First-principles data

We ran r2SCAN+rVV10 on HfGeO$_4$ (001) covered by TaP (001) and found that its shortest distance across is 2.08 Å.
When Pd$_7$Sc$_3$ (No. 12) is calculated with DFT (r2SCAN), the mean Bader charge (Sc) is 1.63 e and the mean Bader charge (Pd) is -0.70 e.
When Pd$_2$CaP$_2$ (No. 123) is calculated with PET-OMat-S (machine-learned potential), the elastic constant C44 is 22.96 GPa, the Poisson's ratio (Hill average) is 0.338, the longitudinal speed of sound in a polycrystal is 4.936 km/s, the transverse speed of sound in a polycrystal is 2.442 km/s and the elastic Debye temperature is 316.4 K. Experimentally, Pd2CaP2 (I4/mmm) has a Debye temperature of 278 K (single crystal, calorimetric, relaxation calorimetry).
We ran r2SCAN+rVV10 on Hf$_5$Ge$_3$ (10$\bar{1}$0) covered by Zr$_3$AlN (010) and found that its work of separation is 3.81 J/m², its shortest distance across is 2.87 Å and its contact potential is 0.272 eV.
When Sr4Ti3IrO12 (P4/m) is calculated with DFT (r2SCAN), the field gradient Vzz (Sr) is 0.76 ×10²¹ V/m², the field gradient's asymmetry (Sr) is 0.20, the quadrupole coupling size (Sr) is 5.60 MHz and the highest NQR line (Sr) is 0.931 MHz.
We ran DFT (r2SCAN) on Sc6CSe5 (C2/m) and found that its states at the Fermi level per eV per atom of its element (Sc 3d) is 1.02, its states at the Fermi level per eV per atom of its element (C 2p) is 0.029 and its states at the Fermi level per eV per atom of its element (Se 4p) is 0.052.
When ZnSr$_2$BN$_3$ (No. 123) is calculated with sX-LDA, the computed band gap is 0.00 eV.
We ran r2SCAN+SOC on BiCu$_2$Sr$_2$Sb (No. 115) and found that its formation energy is -0.57 eV per atom.